Calculated properties

With PBEsol, we obtain for ZnO (F-43m) (+2.4% biaxial strain in the (001) plane, other dimensions held) (remark: without LO-TO splitting) a highest Γ-point phonon frequency of 349 1/cm. In the lab, unstrained ZnO (P63mc) shows a highest zone-centre phonon of 551.7 cm⁻¹ (single crystal, 10 K, inelastic neutron scattering).
With PBE, we obtain for InIrSe (No. 31) (remark: without LO-TO splitting) a highest Γ-point phonon frequency of 247 1/cm.
With PET-OMat-S (machine-learned potential), we obtain for FeAlO3 (R32) (at 4 GPa) (remark: without LO-TO splitting) a highest Γ-point phonon frequency of 684 1/cm.
Calculations on HfTaC (No. 156) with r2SCAN (remark: without LO-TO splitting) yield a highest Γ-point phonon frequency of 597 1/cm.